NiFe2O4 (spinel, Fd-3m, 56 atoms per cell, bulk) by measurement -> cell volume V 580 Å³
NiCr2O4 (tetragonally distorted spinel, I41/amd, 28 atoms per cell, powder, 77 K, body-centred tetragonal cell, neutron diffraction) by measurement -> cell volume V 282 Å³
Co2MnGa (Fm-3m, 16 atoms per cell) by measurement -> cell volume V 192 Å³
ScCuO2 (P63/mmc, 8 atoms per cell, 11 K, diffraction) by measurement -> cell volume V 102 Å³
Br (Cmce, 8 atoms per cell, 123 K, diffraction) by measurement -> cell volume V 261 Å³
P6H24N6O19 (R-3, hexagonal axes, Z = 3, diffraction) by measurement -> cell volume V 1560 Å³
LaSi4Ni9 (I4/mcm, Z = 4, diffraction) by measurement -> cell volume V 712 Å³
Cr2O3 (R-3c, hexagonal axes, 30 atoms per cell, diffraction) by measurement -> cell volume V 288 Å³